DFT results

crystal  space group  method  remark  volume [Å³/atom]  measured
LaIrAs2  R-3m  r²SCAN  -  20.6  -
CoZn₃  I4/mmm  r²SCAN  doubtful: a missing or small moment may come from starting with too little spin, or none  12.4  -
Ti₃Cu₂In₃  P-62m  r²SCAN  -  17.3  -
InI  Cmcm  r²SCAN  -  37.8  volume 37.35 Å³/atom (diffraction)